DFT results

Task: estimate the GGA-PBEsol result for strontium aluminum tantalate (P4/mmm, no. 123).
Answer: E_f -3.15 eV per atom

Experiment gives Kr (Fm-3m) at ambient pressure a band gap of 11.6 eV (exciton series limit in absorption and reflection).
Q: What does HSE06+D3 give for krypton (P6₃/mmc, no. 194) (pressurized to 1 GPa)?
A: The calculated VBM–CBM gap is 8.75 eV.